Computed values

compound	symmetry	system	method	remark	result	measured
neodymium copper tungsten oxide (NdCuW₂O₈)	P-1	-	GW (G0W0 from r2SCAN)	4f levels left out	Z factor at the valence band edge 0.65; quasiparticle residue at the bottom of the conduction band 0.77	-
B20 RhSn	-	-	LDA	-	electronic density of states near the Fermi level (within about 0.2 eV) 0.296 states/eV per atom	-
sodium lithium magnesium iodide (Na₃Li₃MgI₈)	R-3m	-	r2SCAN+rVV10	-	mean Na Bader volume 9.9 Å³; mean Li Bader volume 4.3 Å³; mean Mg Bader volume 6.7 Å³; mean I Bader volume 51.6 Å³	-
AcSb₅O₁₂	R-3m	-	r²SCAN	-	mean Bader charge on actinium atoms 2.38 e; mean Bader charge on antimony atoms 2.68 e; mean Bader charge on oxygen atoms -1.31 e	-
AgBS₂	I-42d	(102) face	r²SCAN	-	surface energy γ 0.30 J/m^2	-
ordered In₂S₂.₅Te₀.₅	C2/m	-	r²SCAN	-	lowest zone-centre optic mode frequency (negative when imaginary) 26.16 cm-1	-
hafnium selenide (HfSe₂)	P-3m1	temperature: 600, bands: hse06, carriers: holes, doping: 19	phonons at Γ and the response to a field (r2SCAN+rVV10)	-	DC dielectric constant specified in the AMSET settings 31.3; effective polar phonon energy 26 meV	-
Hf-Ru-Cu compound Hf₃Ru₂Cu	P4/mmm	-	r²SCAN	-	single-crystal elastic constant C11 329 GPa; single-crystal elastic constant C12 113 GPa; single-crystal elastic constant C13 117 GPa; single-crystal elastic constant C33 272 GPa; single-crystal elastic constant C44 79.6 GPa; single-crystal elastic constant C66 73.8 GPa	-
niobium tin sulfide (NbSn₃S₈)	P-3m1	-	LDA	-	lowest zone-centre optic mode frequency (negative when imaginary) -66.43 cm-1	-
Y4Sb2AsTe	P2/m	-	r2SCAN+rVV10	-	occupied As 4s band centre relative to E_F -11.15 eV; 4p orbital population per As atom (occupied states) 4.0; occupied As 4p band centre relative to E_F -3.04 eV; 5s orbital population per Te atom (occupied states) 1.6; occupied Te 5s band centre relative to E_F -12.72 eV; 5p orbital population per Te atom (occupied states) 4.5	-
ZnGa₂Se₂S₂	C2	n-type conduction	HSE06 + spin-orbit coupling	-	maximum power factor per unit relaxation time (PF/τ) at 300 K 2.0 ×10¹⁰ W/(m K² s); maximum power factor per unit relaxation time (PF/τ) at 600 K 8.1 ×10¹⁰ W/(m K² s); maximum power factor per unit relaxation time (PF/τ) at 900 K 19 ×10¹⁰ W/(m K² s)	-
scandium aluminum oxide (ScAlO₃)	R-3	-	r²SCAN	-	mean atomic volume 10.0 Å^3/atom	ScAlO3 (Pnma): volume = 9.30 Å³/atom (293 K, diffraction)
Mn-Zn compound MnZn₅	Cm	-	r²SCAN	-	single-crystal elastic constant C11 155 GPa; single-crystal elastic constant C12 56.7 GPa; single-crystal elastic constant C13 68.1 GPa; single-crystal elastic constant C22 127 GPa; single-crystal elastic constant C23 68.0 GPa; single-crystal elastic constant C33 141 GPa	-
La-Mg compound La₃Mg₂	I4/mmm	-	r²SCAN	-	formation energy from the elements -0.09 eV per atom	-
Na2BaNpF8	I-4m2	-	r2SCAN+U	-	saturation magnetisation μ_0M_s 0.19 T	-
P6₃22 nickel nitride (11-21)/I-42d CuBSe₂(101)	-	-	r2SCAN+rVV10 with HSE06 band edges	this method failed a lab check: a barrier's change between two metals on one substrate	Schottky barrier to the conduction band 1.58 eV; Schottky barrier to the valence band 0.763 eV	-
ScPt2In7	I4/mmm	-	r²SCAN	-	first-neighbor distance r(Pt–In) 2.73 angstrom; minimum In–In interatomic distance 3.15 angstrom; first-neighbor distance r(Sc–In) 3.16 angstrom	-
galenobismutite (PbBi₂S₄)	-	-	r2SCANh	it relaxed far from the starting structure	elastic constant C33 77.0 GPa; elastic constant C44 31.2 GPa; elastic constant C66 13.7 GPa	-
La2Au3Sb	Pmm2	-	r²SCAN	-	worst-axis resistivity scaling figure of merit ρ_0 × λ 61.0 ×10⁻¹⁶ Ω m²	-
Ga-Au-Bi compound GaAuBi₂	R3m	pressurized to 1.5 GPa	PET-MAD-S 1.6 (machine-learned potential)	-	lowest zone-centre optic mode frequency (negative when imaginary) 27.69 cm-1	-
petedunnite (CaZnSi2O6)	C2/c	Si vacancy, in the growth that favours it most	r2SCAN with HSE06 band edges	-	formation energy at the VBM for charge state +2 2.64 eV; formation energy at the VBM for charge state +1 3.42 eV; formation energy at the VBM for charge state 0 4.77 eV; formation energy at the VBM for charge state -1 7.17 eV; formation energy at the VBM for charge state -3 13.10 eV; formation energy at the VBM for charge state -4 18.24 eV	-
Cu2SiSe3	Cc	-0.8% biaxial strain in the (010) plane	HSE	-	effective mass of electrons 0.16 m_0	-
strontium nickel vanadium oxide (SrNi₂V₂O₈)	R-3	at 300 kelvin	r2SCAN+U	-	third- to second-order force ratio F_3/F_2 in percent at classical thermal displacements 16; percentage contribution of four-phonon processes to the scattering of heat-carrying phonons 20	-
Sr-Au-Zn-Al compound Sr₃Au₄Zn₂Al₂	P-3m1	-	r²SCAN	-	5d orbital population per Au atom (occupied states) 9.8; occupied Au 5d band centre relative to E_F -5.06 eV; 3d orbital population per Zn atom (occupied states) 10; occupied Zn 3d band centre relative to E_F -7.62 eV; 3p orbital population per Al atom (occupied states) 2.3; occupied Al 3p band centre relative to E_F -2.96 eV	-